Calculated properties

r²SCAN+rVV10 run on γ′-GaSe finished: bulk elastic modulus = 32 GPa [expt.: GaSe (P-6m2): bulk modulus = 28.6 GPa (the Reuss average, which is a lower bound, from measured elastic constants)]
r²SCAN+rVV10 run on P7Rb3S25Ti3 in No. 173 finished: bulk elastic modulus = 16 GPa
r2SCAN run on TiAgZn6 in P4/mmm finished: bulk elastic modulus = 105 GPa
PBEsol run on PdTa3 in No. 65, at a pressure of 8 GPa finished: bulk elastic modulus = 248 GPa